Simulation summary

We ran DFT (r2SCAN) on Sr₂Pd₄Sn₃Ge (space group No. 115) and found that its reflectance at a wavelength of 450 nm is 45 %, its reflectance at a wavelength of 550 nm is 67 %, its reflectance at a wavelength of 633 nm is 73 % and its reflectance at a wavelength of 650 nm is 74 %. We ran hybrid DFT (HSE06) on MgSc2Pd3 (space group P4/mmm) and found that its minimum optical phonon frequency ω_min at the Γ point (imaginary modes negative) is 81.67 cm⁻¹. In experiments on C6H8N10 (P21/c), the volume is 9.92 Å³/atom (100 K, diffraction). When C₆H₈N₁₀ (space group No. 14) is calculated with r²SCAN+rVV10, the volume per atom is 9 Å³ per atom. We ran DFT (r2SCAN) on CaPd₂O₄ (space group No. 88) and found that its magnetic moment per atom is 0.2 μB/atom. We ran DFT (r2SCAN) on CrMnFe (space group No. 107) and found that its chromium electric field gradient (Vzz) is -0.13 ×10²¹ V/m², its chromium electric field gradient (EFG) asymmetry parameter is 0.00, its magnitude of the Cr quadrupole coupling constant is 0.471 MHz, its position of the highest-frequency peak in the chromium NQR spectrum is 0.236 MHz, its manganese electric field gradient (Vzz) is -1.39 ×10²¹ V/m² and its manganese electric field gradient (EFG) asymmetry parameter is 0.00. When KBe₂B₃O₇ (space group No. 15) is calculated with DFT (r2SCAN), the second-order elastic constant C44 is 34.8 GPa, the second-order elastic constant C55 is 26.4 GPa, the second-order elastic constant C66 is 67.6 GPa, the second-order elastic constant C15 is 12.5 GPa, the second-order elastic constant C25 is -12.3 GPa and the second-order elastic constant C35 is 8.6 GPa. When ordered Mg₀.₁₂₅Cd₀.₈₇₅O (space group No. 156) is calculated with DFT (r2SCAN), the second-order elastic constant C11 is 143 GPa, the second-order elastic constant C12 is 106 GPa, the second-order elastic constant C13 is 93.4 GPa, the second-order elastic constant C33 is 109 GPa, the second-order elastic constant C44 is 21.8 GPa and the second-order elastic constant C14 is -0.4 GPa. We ran r²SCAN+rVV10 on (Nb₂O₅)₀.₆₈₂(La₂O₃)₀.₁₈₇(SiO₂)₀.₁₃₁ glass (remark: a learned potential made the glass) and found that its volumetric mass density is 4.74 g/cm3. When C₂N₂ (space group No. 61) is calculated with hybrid DFT (HSE06), the theoretical smallest valence-to-conduction band separation at the same k-point is 6.23 eV. We ran r²SCAN+rVV10 with HSE06 band edges on a missing S atom in triclinic NbS₃ (2i site, fractional coordinates 0.38, 0.38, 0.19, growth regime where this defect forms most readily) and found that its defect formation enthalpy with the Fermi energy at midgap is 0.70 eV. We ran DFT (PBEsol) on a EuIn₂Ir₄Ge₄(1 0 0) slab (space group No. 121) (film thickness 10.4 Å) and found that its density of states N(E) averaged over approximately EF ± 0.2 eV is 0.908 states/eV per atom, its spin polarization P close to the Fermi level is 44.25 % and its highest spin moment of any atom is 6.820 μB. When Zr₄MoGe₃ (space group No. 140) is calculated with DFT (PBEsol), the c33 is 279.8 GPa, the c44 is 51.50 GPa, the Poisson's ratio (Hill) is 0.284, the polycrystalline P-wave velocity is 5.702 km s⁻¹, the S-wave velocity of the polycrystalline material is 3.134 km s⁻¹ and the elastic-constant Debye temperature TD is 396.9 K. As measured, Na5NdW4O16 (I41/a) has a refractive index of 1.75 (tetragonal). When Na₅NdW₄O₁₆ (space group No. 88) is calculated with r²SCAN shifted to the HSE06 gap, the long-wavelength refractive index is 1.82, the ε∞ is 3.32, the real part of the complex refractive index at 589 nm is 1.85, the optical anisotropy Δn in the long-wavelength limit is 0.004, the Δn at 589 nm is 0.004 and the V-number is 39. We ran hybrid DFT (HSE06) on MgCoAlO₄ (space group No. 91) (temperature: 300) and found that its largest eigenvalue of the κl tensor at 300 K (HSE06 + BTE) is 46.61 W/(m K), its average lattice thermal conductivity without isotope scattering at 300 K from the Boltzmann transport equation using HSE06 is 45.08 W/(m K), its four-phonon scattering rate normalized to the total rate for heat-carrying phonons at 300 K (BTE at the HSE06 level) is 1.5 %, its phonon mean free path at 50% cumulative lattice thermal conductivity at 300 K (BTE, HSE06) is 180.2 nm, its lattice thermal conductivity along the a axis at 300 K from the Boltzmann transport equation with HSE06 is 43.64 W/(m K) and its phononic thermal conductivity κph parallel to the crystallographic b axis at 300 K from the BTE at the HSE06 level is 43.64 W/(m K). When MnIn₂AlS₆ (space group No. 15) (T = 300 K) is calculated with DFT (r2SCAN), the phonon thermal conductivity in the a direction inside one 100 nm grain is 1.0 W/(m K), the b-axis lattice thermal conductivity of a single 100 nm grain is 1.1 W/(m K) and the κL along c in a single 100 nm grain is 1.2 W/(m K). When MgCd3O4 (space group P-43m) (+1.5% uniaxial strain along [110]) is calculated with HSE12 (remark: without LO-TO splitting), the maximum zone-center phonon frequency (no LO-TO splitting) is 510 cm⁻¹. We ran DFT (PBEsol) on KAu₃S₂ (space group No. 164) (remark: without LO-TO splitting) and found that its maximum zone-center phonon frequency (no LO-TO splitting) is 345 cm⁻¹. We ran r²SCAN+rVV10 on Cs₂CdNp₂S₆ (space group No. 12) and found that its average electron effective mass is 9.80 m_e. We ran DFT (r2SCAN) on ZrTi4Ni (space group P4/mmm) and found that its ⟨q_Bader⟩(Zr) is -0.12 e and its ⟨q_Bader⟩(Ni) is -1.45 e. When Li₂ZrBi₂ (space group No. 164) is calculated with DFT (r2SCAN), the K0 is 43 GPa. We ran r²SCAN+rVV10 on tetragonal HfH₂ (101)/chalcopyrite AgInTe₂ (001) (remark: this method failed a lab check: work of separation) and found that its work of separation (WoS) is 1.46 J m⁻². We ran HSE06 + spin-orbit coupling on CuGa2AsSe2 (space group I-4m2) and found that its Seebeck coefficient Sa of the undoped material at 600 K is -471 μV/K, its Seebeck coefficient Sa of the undoped material at 900 K is -305 μV/K, its Seebeck coefficient along c at zero doping and T = 600 K is -515 μV/K and its Seebeck coefficient along c at zero doping and T = 900 K is -338 μV/K. When the (10-1) surface of MgSb2(PO4)2(OH)2 (space group P1) is calculated with DFT (r2SCAN), the surface energy per unit area is 0.4 J m⁻². When SrIr₃B₂ (space group No. 191) is calculated with DFT (r2SCAN), the ε″ (interband, 0.5 eV) is 17, the ε″ (interband, 0.75 eV) is 19, the ε″ (interband, 1 eV) is 27, the ε″ (interband, 1.25 eV) is 19, the ε″ (interband, 1.5 eV) is 12 and the ε″ (interband, 2 eV) is 11.